At the PBEsol level, LiZrNi$_2$H$_6$ in P4/mmm shows a density of 5.11 g/cc and a DOS(E$_F$) of 0.21 per eV per atom.
According to r2SCAN+rVV10, Y$_2$SiBr$_2$ in P$\bar{3}$m1 has a mean atomic volume of 28.6 Å³ per atom.
At the PBEsol level, alpha-CsCl in Pm$\bar{3}$m shows an a-axis length of 4.063 angstrom, a density of 4.169 g/cc and a mean NN distance of 3.518 angstrom. Experimentally, it has a = 4.12 Å (CsCl type, from d-spacing of (100), powder X-ray diffraction) and a density of 3.95 g/cm³ (initial density of shock specimen).
At the optB86b-vdW level, Si$_2$O$_3$Cl$_2$ in P321 shows an energy of exfoliation of 7.9 meV/Å^2.
According to HSE06, Ga$_3$P$_2$Sb in I$\bar{4}$m2 has a theoretical band gap E$_g$ of 1.28 eV. Experimentally, Ga3P2Sb (alloy, F-43m) has a band gap of 1.7 eV (film, spectroscopic ellipsometry).
At the r2SCAN level, LiCr$_2$WO$_6$ in R3 shows a theoretical E$_g$^dir of 0.42 eV.
At the r2SCAN level, TaMo in Cmmm shows a mean atomic volume of 16.7 Å³ per atom.
At the PBEsol, of the electrons alone, at long wavelengths level, TlPaO$_4$ in P4/nbm shows an index of refraction (n) of 2.624 and a birefringence Δn of 0.058.